Simulation summary

CsMo2Se2 [P-6m2] by DFT-r2SCAN → crystal density 5.13 g/cm³, energy relative to competing phases 53 meV atom⁻¹, cohesive energy 4.23 eV atom⁻¹
ZrSiTe [P4/nmm] by optB86b-vdW → cell volume per atom 21.6 Å³/atom [expt.: volume = 21.66 Å³/atom (295 K, diffraction)]
carobbiite (KF) by GW (G0W0 from PBE) → computed direct band gap 9.871 eV [expt.: band gap = 10.9 eV]
1T-TaS₂, wavelength: 1550, thickness: 10 by DFT-r2SCAN → minimum principal-axis plasma energy ħω_p,min 1.81 eV, second-highest principal plasma energy divided by the highest 1, R at 1550 nm 66 %, quasi-static Q_LSPR (−ε_1/ε_2) at 1550 nm 3.46, lightness index L* 71, a* -3
2H-SiC, +4.5% equibiaxial strain in (101̄0), other strain components zero by Tersoff (force field) → elastic strain energy 68.67 meV atom⁻¹, average in-plane stress (tensile positive) 21.46 GPa
hexagonal TaSi₂(0001) surface, 6.6 Å thick by PW91 → density of states within about 0.2 eV of the Fermi energy 0.815 states/eV per atom
Hg₃Te₂I₂ [I2₁3, #199] by r2SCAN+rVV10 → crystal density 7.40 g/cm³, energy relative to competing phases -46 meV atom⁻¹, cohesive energy 1.73 eV atom⁻¹ [expt.: Hg3Te2I2 (phase not stated): density = 7.08 g/cm³ (powder)]
Sc₃AlN₄ [I4/mmm, #139], +1% equibiaxial strain in (001), other strain components zero by DFT-PBEsol → hole effective mass m_h* harmonically averaged over directions 0.335 m0, elastic strain energy 3.032 meV atom⁻¹, average in-plane stress (tensile positive) 4.848 GPa
MoRuCo₂ [P4/mmm, #123] by SevenNet-l3i5 (machine-learned potential) → isotropic shear modulus μ (Hill approximation) 87.43 GPa, E_Hill 236.5 GPa, C11 347.7 GPa, C12 258.8 GPa, C13 226.8 GPa, C33 306.4 GPa
BaGe₅ [Imma, #74] by DFT-r2SCAN → ΔE_f -0.19 eV atom⁻¹
HfTiSi₂ [P2₁/m, #11] by DFT (LDA) → ΔE_f -0.86 eV atom⁻¹
Ba₂EuAsO₆ [Fm3̄m, #225] by DFT-r2SCAN → largest local moment 5.92 μB, magnetization 0.49 T, energy of the lowest non-ferromagnetic order relative to the ferromagnetic state 7 meV per magnetic atom
sphalerite ZnSe, +0.8% isotropic strain within the (001) plane by HSE06@PBE → computed direct band gap 2.295 eV [expt.: unstrained ZnSe (cubic, F-43m): band gap = 2.8 eV]
gamma-MoC by DFT-PBEsol → phonon contribution to the basal-plane electrical resistivity at 300 K 7.244 micro-ohm cm, phonon-limited electrical resistivity ρ_c at 300 K 8.644 micro-ohm cm, electron-phonon coupling strength λ 0.173, average distance an electron travels between collisions at 300 K 23.31 nm [expt.: MoC (hexagonal): resistivity = 50 μΩ cm; MoC (phase not stated): electron–phonon coupling constant = 0.67]
MnP-type IrSi(001) surface, 6.3 Å thick by DFT-PBE (remark: doubtful: it includes the strain energy of another functional's geometry) → surface energy per unit area 2.19 J/m^2
CaPd₂As₂ [I4/mmm, #139] by DFT-PBEsol → lowest q = 0 optical phonon frequency ν_opt (minus sign if imaginary) 45.34 1/cm
Cu2FeSiS4 [P-4m2] by DFT-r2SCAN → largest local moment 3.36 μB, magnetization 0.00 T, unsigned degree of spin polarisation at E_F 0.0 %, energy of the lowest non-ferromagnetic order relative to the ferromagnetic state -251.8 meV per magnetic atom [expt.: Cu2FeSiS4 (Pmn21): ordered moment = 2.9 μB (for Fe, 2 K, neutron powder diffraction)]
NaAgNb2O6 [R3] by an optimally tuned hybrid (PBE-based, with a spin-orbit correction) → min. direct gap minus E_g (optimally tuned hybrid DFT) 0.14 eV
Ti6In2H [P-3m1] by DFT-r2SCAN → electrical resistivity at 300 K 120.5 micro-ohm cm
RbInSn₂ [P2₁2₁2₁, #19] by DFT-r2SCAN → crystal density 5.44 g/cm³, energy relative to competing phases 22 meV atom⁻¹, cohesive energy 2.66 eV atom⁻¹
CaCl2 [Pbca] by r2SCAN+rVV10 → magnetic moment 0.00 Bohr magnetons per atom
MgCN₂ [R3̄m, #166] by DFT-r2SCAN → highest hole effective mass in any crystal direction 1.68 m0, energy separation between the highest and second-highest valence bands at the VBM k-point 0.00 eV, minimum energy separation to the next conduction band for states near the CBM 3.02 eV, closest approach in energy of the top valence band to the next lower band around the VBM 0.00 eV
TiSi₂S₄Cl₃ [Pmma, #51] by DFT-r2SCAN → largest local moment 0.51 μB, magnetization 0.00 T, energy of the lowest non-ferromagnetic order relative to the ferromagnetic state -28 meV per magnetic atom
KSbBr₄ [C2/c, #15] by r2SCAN+rVV10 → computed E_P at the smallest direct gap 1.41 eV